Q: What does r2SCAN meta-GGA give for Sc2ZrIr intermetallic [Pnma, #62]?
A: The field gradient Vzz (Sc) is 3.40 ×10²¹ V/m², the field gradient's asymmetry (Sc) is 0.79, the quadrupole coupling size (Sc) is 18.1 MHz, the highest NQR line (Sc) is 3.62 MHz, the field gradient Vzz (Zr) is -9.12 ×10²¹ V/m² and the field gradient's asymmetry (Zr) is 0.58.

Task: estimate the DFT (PBEsol) result for a neutral N interstitial in SrPtGa [P-6m2] (24-atom cell, from the pure elements) (remark: doubtful).
Answer: formation energy -0.45 eV

Q: What does r2SCAN meta-GGA give for CsSrI3 (cesium strontium iodide) [Cmcm, #63]?
A: The density is 4.11 g/cm³, the energy above competing phases is -11 meV/atom and the cohesive energy is 3.17 eV/atom.
When CsSrI3 (Cmcm) is measured, the density is 4.25 g/cm³ (single crystal, Eu-doped).

Q: What does HSE06 with spin–orbit coupling give for electron transport in CdZnSe2 (cadmium zinc selenide) [P-4m2, #115]?
A: The Seebeck coefficient at 300 K (doping 1e+18 per cm³) is -230 μV/K, the Seebeck coefficient at 300 K (doping 1e+19 per cm³) is -80 μV/K and the Seebeck coefficient at 300 K (doping 1e+20 per cm³) is -22 μV/K.

Q: What does r²SCAN+rVV10 give for Ra2US4 (radium uranium sulfide) [Pbam, #55]?
A: The field gradient Vzz (Ra) is -21.1 ×10²¹ V/m² and the field gradient's asymmetry (Ra) is 0.11.

Task: estimate the r²SCAN with spin–orbit coupling result for holes in CoP3 (cobalt phosphide) [Im-3, #204] (remark: The undoped crystal's own electrons and holes change the coefficient by 10 μV/K or more up to 10¹⁹ per cm³ at 300 K, up to 10¹⁹ at 600 K and up to 10²⁰ at 900 K, and the second set's often at heavier doping and lower temperature too. Those values hang on the overlap, and on giving electrons and holes the same relaxation time. r2SCAN can close a real gap. HSE06 gives these bands a gap of 0.17 eV).
Answer: Seebeck coefficient at 600 K (doping 1e+18 per cm³) 9 μV/K, Seebeck coefficient at 600 K (doping 1e+19 per cm³) 19 μV/K and Seebeck coefficient at 600 K (doping 1e+20 per cm³) 52 μV/K

Q: What does r2SCAN meta-GGA give for Zr3Al3C5 [P63/mmc]?
A: The interband ε2 (0.5 eV) is 0.00, the interband ε2 (0.75 eV) is 0.00, the interband ε2 (1 eV) is 0.11, the interband ε2 (1.25 eV) is 2.8, the interband ε2 (1.5 eV) is 19 and the interband ε2 (2 eV) is 7.1.

Q: What does r2SCAN meta-GGA give for TiVGeC [P-3m1, #164]?
A: The shear modulus is 121 GPa and the Young's modulus is 298 GPa.

Task: estimate the revTPSS result for TiAuGeSi [P4/nmm, #129].
Answer: reflectance at 589 nm 62.51 %, refractive index at 193 nm 1.271 and extinction coefficient at 193 nm 2.535

Task: estimate the DFT (PBEsol) result for a neutral missing plutonium atom in PuAl3 intermetallic [Pm-3m, #221] (supercell size: 32 atoms).
Answer: density of states within about 0.4 eV of the Fermi level 1.020 states/eV per atom, spin polarisation near the Fermi level -6.92 %, net spin moment of the cell 3.958 μB and largest spin moment on one atom 4.898 μB

Task: estimate the r²SCAN with HSE06 band edges result for an aluminum substitutional on tin in černýite (Cu2CdSnS4) (defect formation energy minimized over growth conditions).
Answer: formation energy with Fermi level at valence band top (charge 0) 0.88 eV and formation energy with Fermi level at valence band top (charge -1) 0.94 eV

Q: What does HSE06+BSE give for C2N2Te [Cmce, #64]?
A: The binding energy of the lowest direct exciton is 1.419 eV, the reflectance at 589 nm is 11.17 % and the refractive index at 589 nm is 2.004.

Task: estimate the HSE06 hybrid DFT result for Na3PtF7 (sodium platinum fluoride) [Cm, #8].
Answer: calculated least direct gap 4.42 eV, calculated band gap with spin-orbit coupling 4.41 eV and calculated least direct gap with spin-orbit coupling 4.48 eV

Task: estimate the r²SCAN+rVV10 result for VSe2I2 [C2/m, #12].
Answer: barrier to sliding 0.91 meV/Å²

Task: estimate the r2SCAN meta-GGA result for CaYMgAl [F-43m].
Answer: colour CIELAB (L*) 78, colour CIELAB (a*) 3, colour CIELAB (b*) 0.00 and colour CIELAB (C*) 3

Task: estimate the r²SCAN+rVV10 result for AgIn5Te8 (silver indium telluride) [F-43m, #216].
Answer: formation energy -0.34 eV/atom
In experiments on AgIn5Te8 (P-42m), the formation enthalpy is -507 kJ/mol (at 298 K, by electromotive force measurements).